crystal & symmetry & case & expt. & theory & remark & result \\
\hline
GaPd$_4$Sr$_2$Zn$_3$ & P$\bar{4}$m2, tetragonal & - & - & DFT (r2SCAN) & - & nearest-neighbour Pd–Ga distance 2.54 Å; nearest-neighbour Pd–Zn distance 2.54 Å; nearest-neighbour Sr–Zn distance 3.30 Å \\
lithium metatantalate (LiTaO$_3$) & Pnma, orthorhombic & H$_{i}$, in the growth limit that most favours this defect & - & r2SCAN with HSE06 band edges & - & formation energy at the VBM for charge state +1 -1.95 eV; formation energy at the VBM for charge state -1 5.54 eV \\
Sn13O24 & P42/m & gap: G0W0, wavelength: 589, thickness: 500 & - & G0W0@r2SCAN & - & calculated G0W0 band gap to which the spectrum is shifted 1.46 eV; calculated electronic energy gap E$_g$ in the G0W0 approximation 1.46 eV \\
CaF$_5$In & C2/c, monoclinic & In$_{Ca}$, in the growth limit that most favours this defect & - & r2SCAN with HSE06 band edges & - & formation energy at the VBM for charge state +1 -4.99 eV; formation energy at the VBM for charge state 0 0.94 eV; formation energy at the VBM for charge state -1 6.47 eV \\
MgPb5Se6 & R32 & - & - & LAK & - & formation energy per atom -0.71 eV atom⁻¹ \\
CuGe$_4$Ni$_3$Y$_2$ & P$\bar{4}$m2, tetragonal & - & - & DFT (r2SCAN) & - & formation energy per atom -0.68 eV atom⁻¹ \\
Mo$_4$O$_{15}$Y$_2$ & P2$_1$/c, monoclinic & with r2SCAN cell and atomic positions & band gap 3.5 eV (monoclinic, powder, UV-vis diffuse reflectance) & r2SCAN with spin-orbit coupling & - & calculated band gap 3.76 eV \\
C8H10Sb2 & P21/c & - & - & HSE06+D3(BJ) & - & mean atomic volume 9.8 Å^3/atom \\
AlCTi$_2$ & R$\bar{3}$m, rhombohedral & neutral Va$_{Ti}$, 28-atom host supercell, chemical potentials taken from the elemental phases & - & r2SCAN+D3(BJ)-ATM & - & defect formation enthalpy ΔH$_f$ 5.26 eV \\
Mn$_2$Pb$_3$Se$_2$Te$_3$ & R3m, rhombohedral & - & - & DFT (r2SCAN) & not the ground state & density 7.380 g/cm³; mean nearest-neighbor separation 3.000 Å; a 4.301 Å; cell length c 53.61 Å; avg. NN distance at the Mn site (6 neighbors) 2.935 Å \\
Y2O2BrI & P4mm & +2.25% shear strain between [110] and [001] & - & HSE06+D3 & - & frequency of the lowest Γ-point optical mode (negative values denote imaginary frequencies) 54.79 cm⁻¹ \\
BaPd & R$\bar{3}$m, rhombohedral & - & - & DFT (PBEsol) & - & formation energy per atom -0.45 eV atom⁻¹ \\
Na3OsN3 & Cmcm & - & - & DFT (r2SCAN) & - & electron mass parallel to the b-axis 1.7 m0; m$_e$* along c 5.2 m0; effective mass of electrons along the crystallographic a axis 8.9 m0 \\
Ge$_{12}$InNi$_4$Yb$_7$ & P4/m, tetragonal & - & - & DFT (r2SCAN) & - & number of electrons in occupied 5s states per In atom 0.9; centroid of the occupied In 5s PDOS (E$_F$ = 0) -5.80 eV; number of electrons in occupied 5p states per In atom 1.9; centroid of the occupied In 5p PDOS (E$_F$ = 0) -2.70 eV; number of electrons in occupied 4s states per Ge atom 1.3; centroid of the occupied Ge 4s PDOS (E$_F$ = 0) -8.70 eV \\
Ni2AuSn & Fm-3m & - & - & r2SCAN+SOC & - & DOS within ~0.2 eV of E$_F$ 0.505 states/eV per atom \\
beta-gallium sesquioxide & - & Ti$_{i}$ & - & r2SCAN with HSE06 band edges & further charges may be stable & unpaired-spin count for q = +4 0.00; unpaired-spin count for q = +3 1; unpaired-spin count for q = +2 0.00 \\
I$_8$InSn$_3$ & R$\bar{3}$m, rhombohedral & - & - & hybrid DFT (HSE06) & - & largest magnitude of the magnetisation integrated over one In-centred atomic sphere 0.31 Bohr magnetons \\
Cs2C2O4 & P21/c & - & - & DFT (r2SCAN) & - & highest infrared-active longitudinal optical mode frequency 1623 cm⁻¹ \\
I$_2$KTl & R3m, rhombohedral & +1.5% uniaxial deformation along [11$\bar{2}$0] & - & DFT (r2SCAN) & - & frequency of the lowest Γ-point optical mode (negative values denote imaginary frequencies) 39.20 cm⁻¹; mean electronic dielectric constant ε$_∞$ 3.654; directionally averaged long-wavelength refractive index 1.912 \\
CoLaMg$_2$ & Cmcm, orthorhombic & - & - & DFT (r2SCAN) & - & average QTAIM atomic volume of La 27.5 Å3; average QTAIM atomic volume of Mg 12.9 Å3; average QTAIM atomic volume of Co 38.6 Å3 \\
bixbyite yttrium sesquioxide & - & Va$_{O}$–Va$_{Y}$ & - & DFT (r2SCAN) & the host may rearrange around v_O–v_Y(+2) & metastable (2+/+) charge transition level above the VBM 0.79 eV \\
ordered Ba$_{0.8}$Ca$_{0.2}$Mg & P4/mmm, tetragonal & - & - & DFT (r2SCAN) & - & K$_0$ 18 GPa \\
monoclinic thorium dicarbide & - & - & volume 14.69 Å³/atom (diffraction) & DFT (r2SCAN) & - & mean atomic volume 15.7 Å^3/atom \\
CdO$_4$TlV & P2$_1$/m, monoclinic & - & - & r2SCAN+rVV10 & - & mean atomic volume 16.6 Å^3/atom \\